C15b ZrNi5 by PBEsol (remark: the magnetic order is undecided) → magnetisation μ_0M 0.06 T, Fermi-level spin polarization magnitude 19 %, E(lowest non-FM order) − E(FM) 2 meV per magnetic atom
NaLaBe4N4 [I422] by r2SCAN → net magnetic moment μ 0.00 μ_B/atom
LaTiAl4 [P6/mmm], +4.5% uniaxial strain along [11-20] by PET-MAD-S 1.6 (machine-learned potential) → strain energy E_s 12.32 meV/atom, uniaxial normal stress (compression negative) 4.225 GPa
CaBe2GeSi [P4/nmm] by PBE → shear modulus μ 60 GPa, Young modulus 142 GPa
RaPaN2 [R-3m], (10-14) facet by r2SCAN → work function φ 2.52 eV
Mg3S2 [R32] by PBE → mean density of states in a window of roughly ±0.2 eV centred on E_F 0.397 states/eV per atom
RbVTeO6 [Ima2] by HSE06 → calculated E_g^dir 3.54 eV, calculated band gap with SOC 3.46 eV
Ba2Mn4GeP3 [P4/mmm] by r2SCAN → mass density 5.08 g/cm³, energy above the convex hull of competing phases 27 meV/atom, cohesive energy 3.99 eV per atom, DOS at E_F 0.18 per eV per atom
CaCeBi2O6 [Cm] by r2SCAN → mass density 7.55 g/cm³, cohesive energy 5.14 eV per atom
β-TeI by r2SCAN+rVV10 → cell volume per atom 39.2 Å³/atom; vs observed: volume = 37.97 Å³/atom (diffraction)
rutile TiO2 [P42/mnm] by HSE06 → ε_∞ 6.01, lowest optical phonon frequency ω_opt(Γ) 74 cm⁻¹, maximum zone-center phonon frequency with LO-TO splitting 829 cm⁻¹, maximum principal value of the titanium Born effective charge tensor 7.24 e, greatest of the three principal refractive indices 2.59; vs observed: electronic permittivity = 7.37 (rutile, weighted mean over directions)
BaPtSb [P-6m2], antimony-site gallium (GaSb), 1-in-8 replacement by r2SCAN → mean density of states in a window of roughly ±0.4 eV centred on E_F 0.524 states/eV per atom